First-principles data

According to r²SCAN, YAlTeO6 (space group P-31c) (at 300 K) has a phonon thermal conductivity of 12 W/m·K, a κ_lat without phonon-isotope scattering of 12 W/m·K, a lattice thermal conductivity of a polycrystal with 100 nm grains of 7.3 W/m·K, a thermal diffusivity due to phonons of 4.7 mm²/s, an isochoric volumetric heat capacity of 2.47 MJ/(m³ K) and a heat-capacity-weighted anharmonic phonon linewidth as a percentage of frequency of 0.90. According to r²SCAN+rVV10 and r²SCAN, CsBiSiS₄ (space group #14) has a frequency of the most intense Raman mode of 79 cm^-1, a percent area of the most intense Raman band of 35, a scattering efficiency per unit path length and solid angle of the strongest Raman peak of 2300 ×10⁻⁹ per cm per sr, a Raman scattering efficiency dS/dΩ summed over all modes of 6600 ×10⁻⁹ per cm per sr and an average ion-clamped dielectric constant of 5.23. At the GGA-PBEsol level, the cesium silver calcium telluride CsAgCaTe₂ (space group #119) shows an effective mass of electrons of 0.19 m₀. At the HSE level, the vanadium indium fluoride VInF₃ (space group #221) (-3% biaxial strain in the (111) plane, other dimensions held) shows a highest zone-center phonon frequency of the computed cell of 535.7 cm^-1, a maximum site-projected spin moment of 2.411 μ_B, a strain energy Es of 14.39 meV/atom and an average in-plane stress (tensile positive) of -5.516 GPa. At the GGA-PBEsol level, VZrCN (space group #129) shows an incompressibility of 264 GPa. According to r²SCAN, SrHoIO₆ (space group #163) (remark: 4f levels left out) has a formation energy relative to the convex hull of 0.0 meV/atom, a crystal density of 5.76 g/cm^3 and a ΔEf with SOC of -2.088 eV atom⁻¹. According to r²SCAN, Hf₆RuRh₅ intermetallic (space group #65) has a position of the reflectivity dip of 520 nm and a minimum reflectance of the dip of 32 %. At the r²SCAN level, RbSr(BH₄)₃ (space group #33) shows a hole eff. mass (b direction) of 3.8 m₀, a m*h,a of 4.2 m₀ and a hole effective mass along the c axis of 14 m₀. Experiment gives LaAuSb (P63/mmc) a volume of 26.13 Å³/atom (295 K, diffraction). According to HSE, the lanthanum gold antimonide LaAuSb (space group #156) has an atomic volume of 27 Å³/atom. At the r²SCAN+rVV10 level, cubic Sr₃BiN (100) on tetragonal Cu₂ZnSnS₄ (100) shows a work of separation W_sep of 1.70 J m-2 and a smallest cross-interface atomic separation of 1.80 Å. At the r²SCAN + spin-orbit coupling level, the zinc beryllium telluride ZnBe₂Te₃ (space group #9) shows a band gap Eg including spin-orbit coupling (r2SCAN) of 2.12 eV. At the r²SCAN with HSE06 band edges level, a Cl-on-O substitution in scheelite lutetium orthovanadate (remark: further charges may be stable) shows a full width at half maximum of the emission band at 300 K for hole capture at charge 0 of 0.61 eV. At the r²SCAN level, the (1 1 0) surface plane of Cr₂GeS₄ (space group #227) (top layer a half layer of Cr, then S) shows a shift of the outer Cr atoms toward the vacuum, relative to the slab midplane of -0.57 Å. At the r²SCAN level, PtGe4 (space group P4/nbm) shows a calculated band gap including spin-orbit coupling of 0.00 eV. At the r²SCAN+U level, RbVCl₂F (space group #123) shows an energy separation to the next valence band of the same spin of 0.00 eV. According to r²SCAN+rVV10, the francium palladium arsenide Fr₂PdAs₂ (space group #63) has a calculated smallest direct gap of 1.16 eV, a calculated band gap including spin-orbit coupling of 0.99 eV and a calculated direct band gap with SOC of 1.14 eV. At the HSE level, K7O2BrCl2 (space group I4/mmm) shows a calculated bandgap energy of 2.2 eV. According to r²SCAN+rVV10 shifted to the HSE06 gap, Ba₃Sc₂Bi₄ intermetallic (space group #12) has a calculated absorption edge offset above Eg of 0.17 eV, a direct absorption onset at α = 10 μm⁻¹ of 1.35 eV, a 589 nm absorption coefficient due to k-conserving transitions of 30 per μm and a theoretical maximum power conversion efficiency of a 0.5 μm thick solar cell from direct absorption of 21.4 %. According to HSE, CuFeCoSnGe (space group #51) (remark: doubtful: the cell and its end members may not have kept one structure) has an energy of mixing ΔE_mix (reference states: CuFeCoGe₂ and CuFeCoSn₂, both in space group Pmma) of -98.74 meV/atom. According to EAM (force field), CuPdAu₇ intermetallic (space group #149) has an atomic volume of 16 Å³/atom. According to HSE06 + spin-orbit coupling, the AlAsSb (Sb content 18.75%)–AlAsSb (Sb content 6.25%) heterointerface, coherently strained to (001)-oriented GaAs has a conduction-band offset (AlAs₀.₉₃₇₅Sb₀.₀₆₂₅ minus AlAs₀.₈₁₂₅Sb₀.₁₈₇₅) of -0.006 eV, a valence-band offset (AlAs₀.₈₁₂₅Sb₀.₁₈₇₅ minus AlAs₀.₉₃₇₅Sb₀.₀₆₂₅) of 0.249 eV, a calculated energy gap of AlAs₀.₈₁₂₅Sb₀.₁₈₇₅ of 1.535 eV and a calculated energy gap of AlAs₀.₉₃₇₅Sb₀.₀₆₂₅ of 1.778 eV. At the r²SCAN + spin-orbit coupling level, the gallium aluminum telluride GaAlTe₃ (space group #9) (remark: The undoped crystal's own electrons and holes change the coefficient by 10 μV/K or more up to 10¹⁸ per cm³ at 900 K, and the second set's often at heavier doping and lower temperature too. Those values hang on the gap, and on giving electrons and holes the same relaxation time. r2SCAN usually makes a gap too narrow. HSE06 gives these bands a gap of 1.23 eV) shows an intrinsic Seebeck coefficient at 600 K with DOS scattering of -505 uV/K and an intrinsic Seebeck coefficient at 900 K with DOS scattering of -391 uV/K. According to r²SCAN + spin-orbit coupling, NaSr2IO6 (space group P21/c) has a spin-splitting energy ΔE (VB) of 0.00 meV, a spin-splitting parameter α of the valence band of 0.00 eV Å, a conduction-electron spin splitting of 0.00 meV and a spin-splitting parameter α of the conduction band of 0.00 eV Å. At the r²SCAN+rVV10 level, Si₂O₃NH (space group #122) shows a net magnetic moment μ of 0.0 μ_B/atom.